With DFT (r2SCAN), we obtain for sodium orthophosphate [P-43n] an E_form of -2.3 eV per atom. In experiments on Na3PO4 (P-421c), the formation enthalpy is -1917.4 kJ/mol (298 K).

Calculations on ScSCl [Pmmn] with rev-vdW-DF2 yield an E_form of -2.2 eV per atom.

Calculations on Li3(N3)2Cl [C2/m] with r2SCAN+rVV10 yield an E_form of -0.6 eV per atom.

With r2SCAN+U, we obtain for LaCrSbO6 [C2] an E_form of -2.5 eV per atom.

Calculations on ReBa3N4I [P2_1/m] with r2SCAN+rVV10 yield an E_form of -1.3 eV per atom.

With DFT (r2SCAN), we obtain for Au2MgP [Cmcm] an E_form of -0.2 eV per atom.

With DFT-PBE, we obtain for PtLu [Cmcm] an E_form of -1.3 eV per atom. As measured, PtLu (Pnma) has a formation enthalpy of -236.8 kJ/mol (298 K, high temperature calorimetry).

Calculations on L12 scandium trialuminide [Pm-3m] with DFT (r2SCAN) yield an E_form of -0.5 eV per atom. In the lab, it shows a formation enthalpy of -174 kJ/mol (L12 ordered cubic, 300 K).

With DFT (r2SCAN), we obtain for ZrNiPt2 [P4/mmm] an E_form of -0.9 eV per atom.

Calculations on VCu3Te2S2 [Cmm2] with DFT (r2SCAN) yield an E_form of -0.5 eV per atom.

With DFT-PBEsol, we obtain for Sm3CSb [Pm-3m] an E_form of -0.6 eV per atom.

With DFT (r2SCAN), we obtain for Ir2RhNi [P4mm] an E_form of 0.0 eV per atom.